First-principles data

Zn4MnSe5 (Cm)
functional: r²SCAN
mean on-site interatomic force constant (IFC) for Zn: 97 N/m
mean on-site interatomic force constant (IFC) for Mn: 107 N/m
mean on-site interatomic force constant (IFC) for Se: 134 N/m

ordered Sr₁.₅Ca₀.₅Sb (#71)
functional: r2SCAN+rVV10
average net Bader charge per Sr atom: 1.28 e
average net Bader charge per Ca atom: 1.16 e
average net Bader charge per Sb atom: -2.13 e

cubic BaSnO3 (Pm-3m), at 600 K
functional: r²SCAN
ω at 50% κph accumulation (100 nm grains): 132 cm-1
ω at 90% κph accumulation (100 nm grains): 309 cm-1

ditungsten nitride (W₂N) (#194), Al in dilute solid solution
functional: r²SCAN
remark: it replaces W; with a chemical potential of 0.0 eV for the replaced atom
solution energy E_sol (elemental solute reference): -0.14 eV

Hg₃TeSe₂ (#9), electrons as charge carriers
functional: r2SCAN+SOC
remark: The undoped crystal's own electrons and holes change the coefficient by 10 μV/K or more up to 10¹⁸ per cm³ at 300 K, up to 10¹⁹ at 600 K and up to 10¹⁹ at 900 K, and the second set's often at heavier doping and lower temperature too. Those values hang on the gap, and on giving electrons and holes the same relaxation time. r2SCAN can close a real gap. HSE06 gives these bands a gap of 0.01 eV
600 K Seebeck coefficient when doped to 1e+18 carriers per cubic centimeter: -55 μV/K
600 K Seebeck coefficient when doped to 1e+19 carriers per cubic centimeter: -84 μV/K
600 K Seebeck coefficient when doped to 1e+20 carriers per cubic centimeter: -49 μV/K

cubic sodium fluoride (100) on a tetragonal strontium hydride chloride (001) substrate
functional: r2SCAN+rVV10
ideal work of separation: 0.200 J m⁻²
shortest nearest-neighbor distance across the interface: 2.66 Å
interface dipole: -0.897 eV

rubidium bromate (RbBrO₃) (#160)
functional: r²SCAN
hole effective mass in the ab plane: 4.6 m_0
hole eff. mass (c direction): 1.4 m_0

ZnGaAlTe₂Se₂ (#5)
functional: r2SCAN+rVV10
electron effective mass me* along the a direction: 0.30 m_0
me* (⊥ ab): 0.38 m_0
effective mass of electrons along the crystallographic b axis: 0.40 m_0

intermetallic La₅Ir₂Ag (#140)
functional: r²SCAN
occupation n_4d per Ag atom: 9.8
occupied Ag 4d band centre relative to EF: -4.97 eV

cubic Laves phase TiCr₂, vanadium substituting for titanium, 1 in 8
functional: r2SCAN+SOC
substitution energy: 0.31 eV

cuprous ferrite (CuFeO₂) (#156)
functional: r2SCAN+U
net magnetic moment μ: 0.00 Bohr magnetons per atom
measured: CuFeO2 (delafossite, rhombohedral, R-3m): saturation moment per atom = 1.25 μB (powder, in a saturating field, 8 K, pulsed-field magnetization)

Hf₂SiAs₃ (#115)
functional: r²SCAN
modulus of rigidity (G): 62 GPa
tensile modulus: 160 GPa

baddeleyite-type niobium oxynitride (#14), oxygen self-interstitial
functional: DD-RSH-CAM
charge-state transition level (4+/3+) referenced to the VBM: 0.94 eV
charge-state transition level (4+/3+) under the CBM: 1.89 eV
charge-state transition level (3+/2+) referenced to the VBM: 0.97 eV
charge-state transition level (3+/2+) under the CBM: 1.85 eV

hexagonal scandium diboride (10-11) on a cubic rubidium iodide (110) substrate
functional: r2SCAN+rVV10
remark: this method failed a lab check: work of separation
ideal work of separation: 0.40 J m⁻²

AgCdVO₄ (silver cadmium vanadium oxide) (#62)
functional: r²SCAN
E_f: -1.76 eV/atom

intermetallic La₂Rh₄FeBi₃ (#115)
functional: HISS
remark: not the ground state; doubtful
V/N: 21.9 A^3/atom

MgCdZn2S4 (I-42m)
functional: r²SCAN
strongest IR peak position: 267 cm-1
intensity of the strongest IR band: 1066 km/mol
summed IR intensity ΣI_IR: 2425 km/mol
max. polar LO freq.: 401 cm-1

Na₃CeNp₂S₆ (sodium cerium neptunium sulfide) (#12)
functional: r²SCAN
E above hull: 0.0 meV/atom
atomization energy per atom: 4.79 eV/atom
mass per unit volume: 4.97 g/cm^3
SOC-corrected formation energy: -1.953 eV/atom

YScRu (I4mm)
functional: r²SCAN
plasma energy: 3.00 eV
Fermi velocity vF (rms): 4.51 ×10⁵ m/s
bulk resistivity × electron mean free path: 26.4 ×10⁻¹⁶ Ω m²
ωp,min: 2.17 eV
plasma frequency along the direction where it is highest: 4.19 eV
resistivity × MFP along the best axis: 14.8 ×10⁻¹⁶ Ω m²

RbInI2 (C2/c)
functional: r²SCAN
mean high-frequency relative permittivity: 4.025
directionally averaged long-wavelength refractive index: 2.006

Pb₃Ge₃S₂Se₂Te₂ (#8)
functional: GGA-PBEsol
remark: doubtful
directional harmonic mean hole mass ⟨1/mh*⟩⁻¹: 0.230 m_0

ScCrAs2 (R-3m)
functional: r2SCAN+SOC
orbital contribution to the Sc magnetic moment with spins oriented along the c axis: -0.001 Bohr magnetons

Rb₃(O₂)₂F (#71)
functional: r²SCAN
magnetisation μ0M: 0.14 T

intermetallic Pt₄In, thin (100)-oriented layer, about 9 Å thick ({310} on the underlying cubic axes), with Pd for the outermost Pt
functional: GGA-PBEsol
average nearest-neighbor distance ⟨dNN⟩: 2.694 Å
geometric thickness (center to center of the outermost atoms): 8.290 Å
nearest-neighbour distance from a substitution site to the rest of the slab: 2.641 Å

V₂NiSi (vanadium nickel silicide) (#123)
functional: r²SCAN
E_f: -0.47 eV/atom

Pd₄Te (palladium telluride) (#43)
functional: GGA-PBEsol
E_f: -0.20 eV/atom

intermetallic BaPdSn (#198)
functional: r²SCAN
modulus of rigidity (G): 16.2 GPa
tensile modulus: 43.8 GPa
Poisson ratio: 0.36
mass per unit volume: 6.57 g/cm^3
modulus of hydrostatic compression: 50.8 GPa
AU: 0.03

Ca₂ZrMoO₆ (calcium zirconium molybdenum oxide) (#2)
functional: r2SCAN+U
E_f: -3.13 eV/atom

Sr₂UPuO₆ (strontium uranium plutonium oxide) (#14)
functional: r2SCAN+U
E above hull: 0.0 meV/atom
mass per unit volume: 7.86 g/cm^3

kesterite silver zinc tin sulfide, tin vacancy
functional: r2SCAN with HSE06 band edges
N_unpaired (q = +2): 0.00
N_unpaired (q = -1): 1
N_unpaired (q = -2): 0.00

C (Fd-3m), +1.2% biaxial strain in the (110) plane
functional: CAM-B3LYP
calculated band-gap energy: 8.55 eV
measured: unstrained C (diamond, Fd-3m): band gap = 5.47 eV

Bi₂TeO₆ (#64), at 6 GPa
functional: r²SCAN
V/N: 12.8 A^3/atom